Calculated properties

formula; space group; method; remark; energy of formation [eV per atom]; expt.
ReP3; Pnma, No. 62; r2SCAN; -; -0.41; -
SrRuPdAs2; I-4m2, No. 119; PBEsol; -; -0.65; -
LiCr2F6; C2/c, No. 15; r2SCAN; -; -3.00; -
KSnSb; R-3m, No. 166; r2SCAN+rVV10; -; -0.43; -
Ba2CeAs2H2; R-3m, No. 166; r2SCAN+rVV10; -; -1.11; -
GeF2; Pnma; r2SCAN+rVV10; -; -2.17; GeF2 (P212121): formation enthalpy = -157.35 kcal/mol (298 K)
LaAuGe; P63mc; PET-OMat-S (machine-learned potential); -; -0.90; -
PtO2 (platinic oxide); Pa-3, No. 205; r2SCAN+rVV10; -; -0.63; PtO2 (phase not stated): formation enthalpy = -134 kJ/mol (298 K)
MgGa2Ge2O8; P-1, No. 2; r2SCAN; -; -2.06; -
Ta4Cu3; P6/mmm, No. 191; r2SCAN; -; 0.02; -
MnPSe3 (manganese selenophosphate); R-3, No. 148; r2SCAN+rVV10; -; -0.50; -
RuRh2B2; R3m, No. 160; PBE; -; -0.24; -
A15 Nb3Os; -; r2SCAN; -; -0.31; -
Na2MgSiSe4; I-42m, No. 121; r2SCAN+rVV10; -; -1.11; -
Ti3ZnC; Pm-3m; PBEsol; -; -0.53; -
NbCu; I41/amd, No. 141; PBE; doubtful: it includes the strain energy of another functional's geometry; 0.21; -
TiSiC2; R3m; PBEsol; -; -0.10; -
LiGaSi2N4; I-42m, No. 121; r2SCAN; -; -1.06; -
Ru2AlSi; Fm-3m, No. 225; r2SCAN; -; -0.76; -
HfClF3; I4mm, No. 107; r2SCAN; -; -3.49; -
InGaS2; Pmn21, No. 31; r2SCAN; -; -0.69; -
In3NP2; Imm2, No. 44; PBEsol; -; -0.07; -
TlLa2F7; Immm, No. 71; r2SCAN; -; -3.88; -
TcMnAl2; Fm-3m, No. 225; PBE; -; -0.29; -
Hf2CN; R3m, No. 160; PBEsol; -; -0.97; -
RuMo3N4; P-6m2, No. 187; PBE; doubtful: it includes the strain energy of another functional's geometry; -0.06; -
CsNa4Cl5; Pmmn, No. 59; r2SCAN+rVV10; -; -2.13; -
KI (potassium iodide); P-6m2, No. 187; r2SCAN; -; -1.66; KI (Fm-3m): formation enthalpy = -330 kJ/mol (298 K, thermochemical table)
SrI2 (strontium diiodide); Pnma, No. 62; r2SCAN+rVV10; -; -1.94; SrI2 (Pbca): formation enthalpy = -136.1 kcal/mol (298 K)
MoSi3C4; P3m1, No. 156; PET-OMat-S (machine-learned potential); -; 0.02; -
Sn3BrF5; P21/c, No. 14; r2SCAN; -; -2.15; -
LiZn2BO4; I-42m, No. 121; r2SCAN; -; -2.07; -